Experimental results

## C (P63/mmc, in the basal plane): Activation energy Q for diffusion of dilute boron in graphite parallel to the layer planes, D = D0 exp(-Q/RT), 1700 to 2400 °C (a diffusion barrier, not a heat of solution)
Measured results
value: 157000 cal/mol

## HgS (F-43m): Directly determined enthalpy of the transition from cinnabar (P3121) to zinc-blende metacinnabar, H(zinc blende) minus H(cinnabar), per mole of HgS; positive means cinnabar lies lower
Measured results
value: 950 cal/mol

## Ti (P63/mmc, polycrystal): Enthalpy of the composition-invariant bcc (beta) to hcp (massive alpha) transformation in Ti with 10.0 wt% (4.7 at%) Ag, H(hcp) minus H(bcc) at the transformation temperature; negative means heat is released (uncertainty 40 cal/mol)
Measured results
value: -640 cal/mol